Q: What does r2SCAN meta-GGA give for Nb$_2$Si$_2$O$_8$(SO$_4$) (Cc, No. 9)?
A: The largest component of the Pockels tensor is 1.91 pm/V, the (n³r)_max is 10.7 pm/V and the largest n³r divided by the dielectric constant along the field is 1.15 pm/V.

Q: What does r2SCAN+rVV10 give for C2H5N11O2 (P-1)?
A: The C 2p orbital occupancy per atom is 2.1, the VBM-referenced center of mass of the occupied C 2p partial DOS is -6.14 eV, the H 1s orbital occupancy per atom is 0.5, the VBM-referenced center of mass of the occupied H 1s partial DOS is -8.09 eV, the O 2p orbital occupancy per atom is 4.3 and the VBM-referenced center of mass of the occupied O 2p partial DOS is -3.74 eV.

Task: estimate the r2SCAN meta-GGA result for TiNiGeSi (Pmn2$_1$, No. 31).
Answer: D(E) averaged from about 0.2 eV below to about 0.2 eV above E$_F$ 0.280 states/eV per atom

When RbVBr3 (P63/mmc) is measured, the volume is 29.85 Å³/atom (diffraction).
Q: What does r2SCAN+U+rVV10 give for RbVBr3 (P63/mmc)?
A: The atomic volume is 30 A^3/atom.

Task: estimate the r2SCAN+rVV10 with HSE06 band edges result for Pmmn RuB2(110) on F-43m GaN(110) (remark: this method failed a lab check: a barrier's change between two metals on one substrate).
Answer: φ$_{Bn}$ 0.91 eV and φ$_{Bp}$ 2.09 eV

Task: estimate the r2SCAN meta-GGA result for Li$_2$Mg$_3$Cl$_8$ (C2/m, No. 12).
Answer: electron density-of-states effective mass 0.41 m_e, effective density of states in the conduction band at 300 K 6.6e+18 cm⁻³, splitting between the lowest and second-lowest conduction bands 1.37 eV, m$_h$ 2.2 m_e, DOS effective mass m*$_{DOS}$ (holes) 4.4 m_e and hole effective density of states (Nv) at 300 K 2.3e+20 cm⁻³

Q: What does r2SCAN+rVV10 give for FrBiS$_2$ (R$\bar{3}$m, No. 166)?
A: The m* of holes parallel to the (001) plane is 0.83 m_e and the hole effective mass along the c axis is 1.6 m_e.

Q: What does r2SCAN with HSE06 band edges give for O incorporated on the Bi sublattice (O$_{\mathrm{Bi}}$) in ZrCoBi (F$\bar{4}$3m, No. 216)?
A: The no. of unpaired electrons for defect charge -2 is 1.

Task: estimate the r2SCAN meta-GGA result for VNi$_4$Ga (C2/m, No. 12).
Answer: bare intraband plasma frequency ħω_p 3.39 eV, lowest principal unscreened plasma frequency 2.55 eV, first (lowest) plasmon energy 15.38 eV, solar-weighted absorptance of an optically thick sample 37 %, luminous transmittance of a 10 nm thick film 11 % and width of the photon-energy range with hyperbolic dispersion 0.00 eV

Q: What does r2SCAN+rVV10 give for Ti$_2$AlC(0001) on Cr$_3$C(010)?
A: The ideal work of separation (W$_{sep}$) is 5.64 J/m2, the smallest cross-interface atomic separation is 2.50 Å and the junction contact potential is 0.05 eV.

Experiment gives unstrained ZrO2 (phase not stated) a refractive index of 2.19 (average index). Experiment gives unstrained ZrO2 (tetragonal, P42/nmc) an electronic permittivity of 4.9 (average over directions).
Q: What does DFT (PBEsol) give for ZrO2 (C2/m) (on the lattice of SnO2)?
A: The min. optical phonon freq. at Γ (imag. as negative) is 106.1 cm⁻¹, the ⟨ε$_∞$⟩ is 4.306 and the long-wavelength refractive index n$_∞$ averaged over polarisation directions is 2.075.

Task: estimate the r2SCAN meta-GGA result for hexagonal YGaO$_3$(21$\bar{3}$0) surface (P6$_3$cm, No. 185) (terminated by half a plane of O over 0.5 Ga (out of YGaO), half a plane of O, YGa$_{0.5}$O$_2$ (out of YGaO$_3$) and YGaO$_3$, from the bulk band edges).
Answer: E$_{vac}$ − E$_{CBM}$ 2.5 eV